AgZnRuF6 (P-31c) was studied in DFT-r2SCAN, where its minimum Ru–F interatomic distance equals 2.01 Å, its minimum Zn–F interatomic distance equals 2.04 Å and its minimum Ag–F interatomic distance equals 2.44 Å.

Within r²SCAN+rVV10, CdS(10-10) [P63mc] on top of La2O3(01-11) [P-3m1] is found to have a work of separation of 0.733 J/m², a minimum distance across the interface d_min of 2.18 Å and an interfacial dipole energy of 1.56 eV.

Within DFT-r2SCAN, cubic AlTl2LiCl6 (Fm-3m, No. 225) is found to have an energy above the hull (EAH) of 27 meV atom⁻¹, a cohesive energy of the solid of 3.34 eV per atom, a crystal density of 4.64 g/cc and an E_form (SOC) of -1.585 eV per atom.

Na2AlH5 (P4/mmm) was studied in DFT-HSE06, where its cell parameter a equals 5.357 Å, its c equals 3.395 Å, its crystal density equals 1.329 g/cc and its mean nearest-neighbour distance equals 1.928 Å.

Within DFT-r2SCAN, tetragonal CdS (I-4m2, No. 119) (lattice parameters set to MnS values) is found to have a mean nearest-neighbour distance of 2.400 Å and an average of the 4 shortest interatomic distances from the Cd site of 2.400 Å.

Within DFT-HSE06, rhombohedral Cs2PaB2O6 (R-3m, No. 166) is found to have a calculated smallest direct gap of 2.96 eV.

Within r²SCAN+SOC, orthorhombic NiCo5Mn6 (Immm, No. 71) is found to have a spin magnetization μ₀M of 2.11 T.

monoclinic EuGeP2O8 (C2/m, No. 12) was studied in DFT-r2SCAN, where its atomic volume equals 12.2 A^3/atom.

Within DFT-PBEsol, a (10-10)-oriented surface of hexagonal Zn3Cu2Au3 (P-62m, No. 189) (12.1 Å thin film) is found to have a work function φ of 4.59 eV.

In the lab, Sb2SSe2 (alloy, Pnma) shows a band gap of 1.25 eV (nanostructure, optical absorption). Sb2SSe2 (R3m) was studied in HSE06+D3, where its calculated minimum direct band gap equals 0.798 eV and its mh* (harmonic average over directions) equals 1.343 m₀.

Within r²SCAN+U, rhombohedral Sr6InCrB6O18 (R-3, No. 148) is found to have a ΔHf of -2.99 eV per atom.

triclinic W2AcAs5 (P-1, No. 2) (spin polarization neglected) was studied in r²SCAN+rVV10, where its atomic volume equals 21.8 A^3/atom.

tetragonal Sr2SeF2 (I4/mmm, No. 139) was studied in PET-MAD-S 1.6 (machine-learned potential), where its Voigt–Reuss–Hill shear modulus equals 29.71 GPa, its modulus of elasticity (Hill average) equals 75.28 GPa, its elastic stiffness c11 equals 127.0 GPa, its elastic stiffness c12 equals 6.89 GPa, its elastic stiffness c13 equals 26.38 GPa and its elastic stiffness c33 equals 111.1 GPa.

Ta4Nb3Pd (P4/mmm) was studied in DFT-r2SCAN, where its CIELAB lightness equals 81, its a* equals 1, its colour coordinate b* equals 7 and its CIELAB chroma equals 7.

Within r²SCAN+rVV10 shifted to the HSE06 gap, C7H4Cl4FGaO (P21/m) is found to have a refractive index n along [010] at λ = 589 nm of 1.59, a n(589 nm) at 10° from the a axis of 1.83 and an index of refraction at 589 nm almost perpendicular to the ab-plane of 1.99.

A (001)-oriented surface of tetragonal Al3AgAs2Se2 (P-4m2, No. 115) (terminated by a half-occupied layer of Ag, with Se beneath, from the bulk band edges) was studied in DFT-r2SCAN, where its surface IP equals 5.04 eV.